{"formula": "LaS (Fm-3m, 8 atoms per cell)", "source": "experimental", "unit cell volume": "200.7 Å³, or 25.09 Å³ per atom"}
{"formula": "Nd3NiGaSe7 (P63, Z = 2, powder XRD)", "source": "experimental", "unit cell volume": "578.6 Å³, or 24.11 Å³ per atom"}
{"formula": "Pt3Sn (L1_2, Pm-3m, 4 atoms per cell)", "source": "experimental", "unit cell volume": "64 Å³, or 16.00 Å³ per atom"}
{"formula": "LaGaBi2 (P6/mmm, Z = 6, 295 K, diffraction)", "source": "experimental", "unit cell volume": "698.4 Å³, or 29.10 Å³ per atom"}